Compound & Space group & Case & Functional & Remark & Result & lab value \\
\hline
CsCl-type CoSi & - & -4.5% biaxial strain in the (001) plane & PBEsol+DMFT & doubtful: differences from other cells or methods may come from unequal k-meshes, smearings or other settings & Sommerfeld coefficient γ 8.982 mJ/(mol K²) & CoSi (P213): Sommerfeld coefficient 1 mJ/(mol K²) (at a low temperature, from the heat capacity, on a single crystal) \\
Ag3Sc3AlS8 & R-3m & - & r2SCAN & - & energy above the ground-state hull 89 meV/atom; crystal binding energy relative to isolated atoms 4.48 eV/atom; DOS at E$_{F}$ 0.31 per eV per atom; γ$_{band}$ 10.9 mJ/(mol K²); D$_{calc}$ 4.14 g/cm³ & - \\
orthorhombic Ga1 Nd1 Pd1 & No. 62 & - & r2SCAN & - & energy above the ground-state hull 0.0 meV/atom; DOS at E$_{F}$ 0.57 per eV per atom; γ$_{band}$ 4.02 mJ/(mol K²); D$_{calc}$ 8.50 g/cm³ & - \\
hexagonal I1 O6 Rb1 Sn1 & No. 182 & - & r2SCAN & - & 50 K vibrational entropy 24.3 J/(mol K); 100 K vibrational entropy 62.1 J/(mol K); 200 K vibrational entropy 132.3 J/(mol K); 298 K vibrational entropy 192.6 J/(mol K); 600 K vibrational entropy 324.9 J/(mol K); 1000 K vibrational entropy 433.8 J/(mol K) & - \\